formula	volume of the conventional unit cell (experimental) [Å³]
B4C (R-3m, hexagonal axes, 45 atoms per cell, polycrystal, fibers made from carbon fiber, average of several samples, X-ray diffraction)	327.3
LuMnO3 (Pnma, Z = 4, 298 K, neutron powder diffraction)	219.6
LaCuSeO (P4/nmm, 8 atoms per cell)	145.7
La5Ge2C2 (Pbam, 18 atoms per cell, diffraction)	490.8
TaAgN2 (R-3m, hexagonal axes, Z = 3, powder)	160.7
C7H6ClNS (P-1, Z = 2, 294 K, diffraction)	380
Fe2P (C22 type, P-62m, Z = 3, X-ray diffraction)	103
Ga4GeO8 (C2/m, 26 atoms per cell, diffraction)	281.8
Mg2SiO4 (γ, spinel type (ringwoodite), Fd-3m, Z = 8, single crystal)	524.6
C8H16BrCuS4 (I4, 60 atoms per cell, 150 K, diffraction)	629.3
FeCuO2 (R-3m, hexagonal axes, 12 atoms per cell, diffraction)	135.7
Cr2Ca3(SiO4)3 (uvarovite, Ia-3d, 160 atoms per cell)	1715